Calculated properties

Q: What does HSE06 give for Y2La8Sb2SeS3 (C2/m, monoclinic)?
A: The calculated VBM–CBM gap is 0.00 eV.

Q: What does HSE06 give for tavorite LiMnPO5H?
A: The calculated VBM–CBM gap is 2.63 eV.

In the lab, VLaO4 (monoclinic monazite, P21/c) shows a band gap of 3.5 eV (powder).
Task: estimate the r2SCAN result for VLaO4 (P4/nbm, tetragonal).
Answer: calculated VBM–CBM gap 2.93 eV

Q: What does BEEF-vdW give for In4PAs3 (C2/m, monoclinic)?
A: The calculated VBM–CBM gap is 0.00 eV.

When In4Te3 (Pnnm) is measured, the band gap is 0.48 eV (In4Se3 type, orthorhombic, direct).
Task: estimate the HSE06 with spin-orbit coupling result for In4Te3 (Pnnm, orthorhombic) (at the r2SCAN+rVV10 geometry).
Answer: calculated VBM–CBM gap 0.43 eV

Task: estimate the r2SCAN result for Ce2CuMnS5 (Cmc21).
Answer: calculated VBM–CBM gap 0.00 eV

Q: What does HSE06 give for Ga5Sb2AsSe3 (Pmm2, orthorhombic)?
A: The calculated VBM–CBM gap is 0.98 eV.

Q: What does HSE06 give for AlMnRbTe3 (Cmcm, orthorhombic)?
A: The calculated VBM–CBM gap is 1.32 eV.